VP2O7 (Fdd2)
functional: r2SCAN+U
rms displacement of V along the a axis at 298 K: 0.076 Å
rms displacement of V along the b axis at 298 K: 0.076 Å
rms displacement of V along c at 298 K: 0.109 Å
rms displacement of P along the a axis at 298 K: 0.073 Å
rms displacement of P along the b axis at 298 K: 0.080 Å
rms displacement of P along c at 298 K: 0.092 Å

Hf₄SiTe₅ (C2/m, monoclinic)
functional: r2SCAN+rVV10
orbital-resolved DOS at EF for Hf 5d (eV⁻¹ per Hf atom): 0.68
orbital-resolved DOS at EF for Si 3p (eV⁻¹ per Si atom): 0.073
orbital-resolved DOS at EF for Te 5s (eV⁻¹ per Te atom): 0.004
orbital-resolved DOS at EF for Te 5p (eV⁻¹ per Te atom): 0.19

Y₆Ni₂₀P₁₃ (P6̄, hexagonal), (112̄0)-oriented surface, top layer YP, then Ni and Ni
functional: DFT (r2SCAN)
WF: 3.82 eV

La₂Mg₃Co₂Al (Cm, monoclinic)
functional: DFT (r2SCAN)
G: 29.9 GPa
Young's modulus: 75.5 GPa
ν: 0.26
ρ_calc: 4.85 g/cc
bulk modulus (K): 52.8 GPa
universal elastic anisotropy index: 1.0

MgMoTeO₆ (P2₁2₁2, orthorhombic)
functional: r2SCAN+rVV10
elastic stiffness constant C44: 18.7 GPa
elastic stiffness constant C55: 29.1 GPa
elastic stiffness constant C66: 53.9 GPa

zircon-type TaBO₄, temperature: 300
functional: Boltzmann equation in r2SCAN
average lattice thermal conductivity at 300 K from the Boltzmann transport equation with r2SCAN: 45.99 W m⁻¹ K⁻¹
lowest directional κL at 300 K (r2SCAN, phonon BTE): 43.05 W m⁻¹ K⁻¹
anisotropy factor κ_lat(max)/κ_lat(min) at T = 300 K from the BTE with the r2SCAN meta-GGA: 1.20
mean ratio of phonon line width to phonon frequency at 300 K (DFT-BTE, r2SCAN): 0.65 %
off-diagonal share of the lattice thermal conductivity at 300 K from r2SCAN Boltzmann transport: 0.99 %

C16H6N4O4 (P21), at 6 GPa
functional: PBE0
calculated lowest direct band-gap energy E_dir: 2.644 eV

Cu2MgSnTe4 (I-42m), holes
functional: r2SCAN+SOC
remark: The undoped crystal's own electrons and holes change the coefficient by 10 μV/K or more up to 10¹⁹ per cm³ at 600 K and up to 10²⁰ at 900 K, and the second set's often at heavier doping and lower temperature too. Those values, of which some even have their sign reversed, hang on the gap, and on giving electrons and holes the same relaxation time. r2SCAN usually makes a gap too narrow. HSE06 gives these bands a gap of 0.75 eV
(PF/τ)_max (300 K): 5.2 ×10¹⁰ W/(m K² s)
(PF/τ)_max (600 K): 18 ×10¹⁰ W/(m K² s)
(PF/τ)_max (900 K): 38 ×10¹⁰ W/(m K² s)

Ba2CdSe3 (Pnma)
functional: DFT (r2SCAN)
volume per atom: 31.7 Å3/atom
lab value: volume 30.79 Å³/atom (diffraction)

In₅GaP₄Sb₂ (C222, orthorhombic)
functional: MACE-MPA-0 (machine-learned potential)
minimum optical phonon frequency ω_min at the Γ point (imaginary modes negative): 46.20 cm-1

MgAu₂ (Cmcm, orthorhombic), (010)-oriented surface, top layer a half layer of Au, then Au
functional: DFT (r2SCAN)
WF: 4.52 eV

GaTeSe₂ (P1, triclinic)
functional: r2SCAN+rVV10 shifted to the HSE06 gap
calculated excess of the optical onset over the energy gap: 0.13 eV
photon energy at which the direct absorption coefficient reaches 10 μm⁻¹: 2.45 eV
linear absorption coefficient (direct transitions, 589 nm): 6.2 per μm
maximum theoretical PV efficiency for a 0.5-micrometer-thick absorber (direct absorption only): 29.2 %

Cu₃CrTe₂S₂ (Cmm2, orthorhombic)
functional: DFT (r2SCAN)
magnetic moment: 0.00 μB per atom

LaCoGa₆ (P4/mmm, tetragonal)
functional: DFT (r2SCAN)
magnetic moment: 0.00 μB per atom

NbSn₂ (I4/mcm, tetragonal)
functional: DFT (r2SCAN)
minimum optical phonon frequency ω_min at the Γ point (imaginary modes negative): 84.49 cm-1

K3AuS2 (R-3c)
functional: r2SCAN+rVV10
E_above_hull: 0.0 meV/atom
atomisation energy per atom: 3.23 eV per atom
ρ_calc: 3.40 g/cc
formation energy per atom including spin-orbit coupling: -1.108 eV per atom